Crystal, Symmetry, Method, Remark, Result, experimental value
amorphous Ge21Te58Se21, -, r2SCAN with HSE06's shift, a learned potential made the glass, real part of the refractive index at 1550 nm 3.908, -
TbScS3, Pnma, HSE06 hybrid DFT, 4f levels left out, calculated direct gap Eg^dir 2.94 eV, -
ZnMnIrO6, P-31c, r2SCAN + spin-orbit coupling, -, MAE density 21.9 MJ/m³; MAE 6.4 meV per magnetic atom, -
Ac4TiO4Se4, C2/m, r2SCAN meta-GGA, -, electric field gradient (EFG) Vzz at titanium nuclei -15.9 ×10²¹ V/m²; Ti quadrupolar asymmetry parameter ηQ 0.04; absolute value of the nuclear quadrupole coupling constant of titanium 94.7 MHz; highest nuclear quadrupole resonance frequency of titanium 20.3 MHz, -
TaSnSb, Fddd, r2SCAN meta-GGA, -, spectral reflectance R(λ) at 450 nm 51 %; spectral reflectance R(λ) at 550 nm 53 %; spectral reflectance R(λ) at 633 nm 53 %; spectral reflectance R(λ) at 650 nm 53 %, -
V6WRu, Amm2, r2SCAN meta-GGA, -, C11 287 GPa; C12 162 GPa; C13 217 GPa; C22 366 GPa; C23 161 GPa; C33 310 GPa, -
LiSb3O8, P21/c, r2SCAN meta-GGA, -, ε(0) 11.3, -
NaCaMnBr5, C2/c, r2SCAN+U+rVV10 shifted to the HSE06 gap, -, refractive index n (λ → ∞) 1.75; electronic contribution to the dielectric constant 3.05; index of refraction n for 589 nm light 1.78; long-wavelength birefringence 0.010; Δn(589 nm) 0.010; Abbe number 31, -
WB26N27, Cm, r2SCAN+rVV10, the magnetic order is undecided, total magnetic moment per atom 0.02 μ_B/atom, -
cubic Ba2CaWO6, -, r2SCAN meta-GGA, -, calculated density 6.65 g/cm3; E_compound − E_competing phases -67 meV per atom; atomisation energy per atom 6.19 eV per atom, -
ScTiRh, P4/nmm, r2SCAN meta-GGA, -, free-carrier plasma energy without interband screening 3.11 eV; minimum unscreened plasma energy over polarizations 2.25 eV; lowest plasmon energy 12.26 eV; localized surface plasmon resonance quality factor −ε1/ε2 at 633 nm 0.10; solar-weighted absorptance of an optically thick sample 42 %; luminous transmittance T_lum for a 10 nm thin film 23 %, -
cubic YMg(110) grown on body-centered cubic Mo(110), -, r2SCAN+rVV10, -, W_sep 3.13 J/m²; shortest nearest-neighbour distance across the interface 2.75 Å; work function difference (YMg minus Mo) -0.98 eV, -
CuAu3GaAl, P21/m, r2SCAN meta-GGA, -, shortest Au–Al distance 2.56 Å; smallest copper–copper separation d_min 2.56 Å; shortest Cu–Ga distance 2.65 Å, -
KAuS, Pnma, r2SCAN+rVV10, -, mean atomic volume 29.4 A^3/atom, KAuS (Cmcm): volume = 26.89 Å³/atom (diffraction)
BaCu2Se3, P21/m, r2SCAN meta-GGA, -, "Drude plasma frequency 3.67 eV; rms Fermi velocity ⟨v_F²⟩^(1/2) 7.09 ×10⁵ m/s; interconnect figure of merit ρλ 26.5 ×10⁻¹⁶ Ω m²; ωp,min 0.52 eV; plasma frequency along the direction where it is highest 5.45 eV; ρλ along the most favorable axis 12.1 ×10⁻¹⁶ Ω m²", -
Mg3Zn4Te7, R3m, GGA-PBEsol, -, bulk modulus 43 GPa, -